Computed values

Compound & Space group & Case & observed & Theory & Remark & Result \\
\hline
CeAg2I8 & C2/m & - & - & r²SCAN+rVV10 & - & E_exf 10.9 meV/Å²; E_exfoliation 79 meV per atom; monolayer ionization energy 6.41 eV \\
Mg3WO6 & #148 & magnesium self-interstitial (Mg(i)), at the defect's most favorable μ limit & - & r²SCAN with HSE06 band edges & further charges may be stable & defect formation energy with EF halfway between the VBM and CBM 0.06 eV \\
NiAu & R-3m & on the lattice of PtAu & - & LDA & - & mean density of states in a window of roughly ±0.2 eV centred on EF 1.556 states/eV per atom; average Fermi velocity 2.497 10⁵ m/s; spin polarisation in the vicinity of the Fermi level -71.22 %; maximum local spin moment 0.539 Bohr magnetons \\
CuFeCrO4 & #91 & - & - & r²SCAN+U & - & total magnetic moment per atom 0.79 μB/atom \\
Ag7Ga & #69 & - & - & HSE06 & - & calculated energy band gap 0.00 eV \\
CaTeO4 & Pbcn & - & - & HSE06 & - & calculated energy band gap 4.35 eV \\
Fe8Pt & #139 & - & - & r²SCAN & - & maximum local moment m_max 3.12 Bohr magnetons; saturation magnetization 2.38 T; modulus of the electron spin polarization P(EF) 53 %; E(lowest non-FM order) − E(FM) 11 meV per magnetic atom \\
Nd2TeS2 & #164 & - & - & HSE06 & 4f levels left out & calculated Eg (direct) 2.75 eV; calculated electronic band gap Eg with SOC included 2.28 eV; calculated min. direct gap (incl. SOC) 2.64 eV \\
Sr2Ca6PtAg & Fm-3m & - & - & r²SCAN & - & volume dependence of the magnetic moment, ∂ln m/∂ln V -0.26; bulk modulus under hydrostatic loading 23.7 GPa \\
BaCF & #12 & - & - & r²SCAN & - & convex hull distance ΔE_hull 28 meV per atom; E_coh 5.64 eV per atom; density ρ 4.33 g/cm^3 \\
In0.5Ga0.5Sb/In0.4375Al0.5625Sb on In0.5Ga0.5Sb(001) & - & - & - & HSE06 with spin–orbit coupling & - & ΔEc (In0.4375Al0.5625Sb relative to In0.5Ga0.5Sb) 0.623 eV; ΔEv (In0.5Ga0.5Sb relative to In0.4375Al0.5625Sb) 0.256 eV; calculated band gap of In0.5Ga0.5Sb 0.241 eV; calculated band gap of In0.4375Al0.5625Sb 1.120 eV \\
SrCaSn2O6 & Pmn21 & - & - & r²SCAN & - & index of refraction for a-polarized light 1.987; nb 1.994; nc 1.994 \\
Ca2Pd3Au9 & #21 & - & - & r²SCAN & - & DOS at EF with SOC 0.21 per eV per atom \\
petzite Ag3AuTe2 & - & - & band gap = 0.58 eV (cubic petzite, powder, 300 K, UV-Vis-NIR diffuse reflectance) & HSE06 & - & calculated energy band gap 0.52 eV \\
Co2PdNi3 & #10 & - & - & MACE-MPA-0 (machine-learned potential) & - & Voigt–Reuss–Hill shear modulus 96.99 GPa; E_Hill 250.6 GPa; ν_VRH 0.292; polycrystalline P-wave velocity 5.936 km/s; polycrystalline shear wave velocity 3.217 km/s; Debye temperature ΘD from the average sound velocity 469.1 K \\
Bi2CrS4 & C2/m & - & - & r²SCAN & has imaginary modes & most negative vibrational frequency of the lattice -133 cm⁻¹ \\
Ir2InSi2 & I4/mmm & - & - & r²SCAN & - & resistivity–mean free path product along the worst axis 28.4 ×10⁻¹⁶ Ω m² \\
TiTaB4 & #191 & - & - & derived from Eliashberg theory (on r²SCAN's linear response, with PBEsol's spin-orbit correction) & - & thermodynamic critical magnetic field at 0 K 0 mT \\
Li4CrU3S8 & #12 & - & - & r²SCAN & - & saturation magnetization 0.43 T; P(EF) 100 % \\
BaMgSn3 & #107 & - & - & r²SCAN & - & Ba 5d contribution to N(EF) in states per eV per Ba atom 0.25; Sn 5s contribution to N(EF) in states per eV per Sn atom 0.061; Sn 5p contribution to N(EF) in states per eV per Sn atom 0.43 \\
glassy CH (atomic ratio C:H = 79:21, ρ = 2.171 g/cm³) & - & - & - & r²SCAN+rVV10 & a learned potential made the glass; this method failed its lab check; its conductivities tend to be low & Allen–Feldman thermal conductivity κAF at T = 100 K 0.388 W/(m·K); Allen–Feldman thermal conductivity κAF at T = 150 K 0.686 W/(m·K); Allen–Feldman thermal conductivity κAF at T = 200 K 0.974 W/(m·K); Allen–Feldman thermal conductivity κAF at T = 250 K 1.23 W/(m·K); Allen–Feldman thermal conductivity κAF at T = 400 K 1.77 W/(m·K); Allen–Feldman thermal conductivity κAF at T = 500 K 1.99 W/(m·K) \\
P63/m Si3N4(11-20) with a P21/c SrNb2O6(101) overlayer & - & - & - & r²SCAN+rVV10 with HSE06 band edges & - & ΔEv (SrNb2O6 relative to Si3N4) 1.21 eV; ΔEc (SrNb2O6 relative to Si3N4) -0.0723 eV \\
Cs2ZnPbCl6 & Fm-3m & - & - & r²SCAN50 & - & average volume per atom 29.6 A^3/atom \\
Ba4HfRu3O12 & #166 & - & - & r²SCAN & - & mean onsite force constant of the barium atoms 80 N/m; mean onsite force constant of the hafnium atoms 324 N/m; mean onsite force constant of the ruthenium atoms 534 N/m; mean onsite force constant of the oxygen atoms 171 N/m \\